MnAgGa2 (P4/mmm, No. 123) by r²SCAN (remark: metallic, and in good metals electrons carry most of the heat) => bulk-to-shear modulus ratio 2.50, vl 4.07 km s⁻¹, transverse elastic wave velocity vt 2.08 km s⁻¹, Debye-averaged speed of sound 2.33 km s⁻¹, ΘD 278 K, κ_min 0.74 W m⁻¹ K⁻¹
Fe3Pt2Ni (C2/m) by PBEsol => magnetic moment per atom 1.61 μ_B/atom
FrCoTiOF5 (Imma, No. 74) by r2SCAN+U => mean local plus induced spin moment per Co atom 3 μ_B
AgCuI2 (I-42d) by r2SCAN+rVV10 => elastic shear modulus 8 GPa, elastic modulus (E) 23 GPa
Y4Al4O11 (P1, No. 1) by r²SCAN => density 5.23 g/cm³, energy relative to competing phases 82 meV/atom, cohesion energy 6.72 eV per atom
Mn2VGa (Fm-3m), double counting: fixed, bands: pbesol, kelvin: 600 by PBEsol+DMFT at 600 K with a fixed double counting => magnetic-ion character at the poorer band edge in DMFT, set to 0 if gapless or if a wide band determines the gap 0.00 %
FeAsSe (P2_1, No. 4) by r²SCAN => valence-band hole effective mass at an angle of 14° to a 2.2 mₑ, hole effective mass along the b axis 3.1 mₑ, mh* (14° from c*) 7.2 mₑ
BaPtTeO6 (P312, No. 149), electron carriers by HSE06+SOC => maximum power factor divided by relaxation time at 300 K 10 ×10¹⁰ W/(m K² s), maximum power factor divided by relaxation time at 600 K 24 ×10¹⁰ W/(m K² s), maximum power factor divided by relaxation time at 900 K 31 ×10¹⁰ W/(m K² s)
RbCoC4O4 (C2/c, No. 15) by r²SCAN => calculated energy gap 4.20 eV
Cu3NbSe2S2 (Cmm2, No. 35) by r²SCAN => hole effective mass along the a axis 0.85 mₑ, hole effective mass along the b axis 0.91 mₑ, c-axis hole effective mass 0.95 mₑ
anti-bixbyite calcium nitride by r²SCAN => formation energy from the elements -0.95 eV per atom [observed: formation enthalpy -103.2 kcal/mol]
film of TiAl(110) on SrMg2Sb2(0001) by r2SCAN+rVV10 => minimum atom–atom distance between film and substrate 2.67 Å, interface dipole barrier 0.890 eV
Zn3Sb4O6F6 (I-43m), neutral O vacancy, O-rich by r²SCAN => ΔEf 3.56 eV
MgZn2O3 (P3m1, No. 156), at 10 GPa by HSE06 => calculated energy gap 3.14 eV [observed: MgZn2O3 (alloy, P63mc): band gap 3.99 eV (film, optical transmission)]
Co2(SeO3)F2 (Pnma, No. 62) by Meep, on r2SCAN+U with the gap of HSE06 => extinction ratio of the wire grid at 193 nm 13.3 dB, wire-grid polarizer transmittance at 193 nm 45 %
Pb2SSe (C2/m) by PET-OMAD-S (machine-learned potential) => lowest optical phonon frequency at Γ (imaginary shown as negative) 36.23 1/cm
Cs2PtBi2 (Cmcm) by revTPSS => calculated energy gap 0.52 eV
half-Heusler TaCoSn (F-43m) by HSE06 => formation energy from the elements -0.18 eV per atom
Al6P4AsSb (P3m1, No. 156) by PET-OMAD-S (machine-learned potential) => lowest optical phonon frequency at Γ (imaginary shown as negative) 34.68 1/cm, mean phonon thermal conductivity κph at a temperature of 300 K 19.04 W m⁻¹ K⁻¹, phonon thermal conductivity κph in the plane normal to c at 300 K 24.82 W m⁻¹ K⁻¹, lattice thermal conductivity κL along c at 300 K 7.480 W m⁻¹ K⁻¹, orientation-averaged phonon thermal conductivity at 300 K for isotopically pure material 19.10 W m⁻¹ K⁻¹
Sr13Pd2 (P-1, No. 2) by r²SCAN => atomic volume 50.0 A^3/atom
ZrTa14W (Cmmm) by r²SCAN => absorptive part of the interband relative permittivity at 0.5 eV 66, absorptive part of the interband relative permittivity at 0.75 eV 21, absorptive part of the interband relative permittivity at 1 eV 12, absorptive part of the interband relative permittivity at 1.25 eV 9.6, absorptive part of the interband relative permittivity at 1.5 eV 8.5, absorptive part of the interband relative permittivity at 2 eV 7.1
MnGeOSe (P4/nmm, No. 129) by r2SCAN+rVV10 shifted to the HSE06 gap => calculated absorption onset relative to the band gap 0.12 eV, photon energy at which the direct absorption coefficient reaches 10 μm⁻¹ 1.90 eV, direct absorption coefficient at 589 nm 12 per μm, ideal solar cell efficiency for a 0.5 μm thick absorber with direct absorption only 28.8 %
LaAuAl4 (Cmcm, No. 63) by r²SCAN => elastic shear modulus 55.3 GPa, elastic modulus (E) 137 GPa, Poisson ratio 0.24, density 6.16 g/cm³, bulk modulus 86.3 GPa, A^U 0.23
Fe2CrCSn (P4/mmm, No. 123) by PET-OMat-S (machine-learned potential) => atomic volume 11.8 A^3/atom